First-principles data

r2SCAN+rVV10 predicts that orthorhombic Sr5Si2P6 (Pbam, #55) has a distance between the nearest silicon and phosphorus atoms of 2.24 Å and a distance between the nearest strontium and phosphorus atoms of 2.96 Å. DFT-r2SCAN predicts that KNaSr2Cl6 (R3) has a ΔHf of -2.53 eV per atom. r2SCAN+rVV10 gives monoclinic ZnY3Te (C2/m, #12) a C11 of 105 GPa, a C12 of 53.1 GPa, a C13 of 31.3 GPa, a C22 of 103 GPa, a C23 of 26.7 GPa and a C33 of 117 GPa. r2SCAN with HSE06 band edges predicts that CaAg on a β-Ga2O3(100) substrate (remark: this method failed its lab check) has an n-type Schottky barrier height of 0.07 eV and a p-type Schottky barrier height of 4.11 eV. r2SCAN with HSE06 band edges predicts that a native Ga interstitial (Ga_i) in monoclinic gallium vanadate (C2/m, #12) has a (3+/2+) triple donor level above the valence band of 2.12 eV, a (3+/2+) triple donor level below the conduction band of 1.59 eV, a (2+/+) double donor level above the valence band of 3.27 eV and a (+/0) donor level above the valence band of 3.40 eV. r2SCAN+U gives rhombohedral U3MnK2O11 (R-3c, #167) (at 300 K) a cutoff frequency for 50% of the phonon heat transport of 53 1/cm and a cutoff frequency for 90% of the phonon heat transport of 427 1/cm. r2SCAN+rVV10 gives Fm-3m NbN(100) on Fm-3m NaF(100) a shortest film–substrate distance of 2.31 Å and an interface dipole barrier of 2.60 eV. DFT-r2SCAN gives orthorhombic PdPtZr2 (Cmmm, #65) (on the lattice of Ti2PtPd) a computed electronic band gap of 0.00 eV. r2SCAN+D3 predicts that pyrite-type NiSe2 (Pa-3) has a sound velocity, longitudinal of 4.79 km s⁻¹, a shear wave velocity of 2.95 km s⁻¹ and a Debye temperature θD of 371 K. In experiments on NiSe2 (Pa-3), the Debye temperature is 297 K (calorimetric, low-temperature limit). DFT-HSE06 predicts that trigonal ordered AlP0.5As0.5 (P3m1, #156) (+3% uniaxial strain along [0001], other dimensions held) has a computed electronic band gap of 2.28 eV. PBE+D3 gives delta-cesium lead iodide a ΔHf of -1.04 eV per atom. Experimentally, it has a formation enthalpy of -538.9 kJ/mol, or -1.117 eV/atom (solution calorimetry in DMSO). HSE06 + SOC predicts that orthorhombic MgBa2P2 (Cmc2_1, #36) has a Seebeck coefficient α at 900 K without doping of -420 uV/K.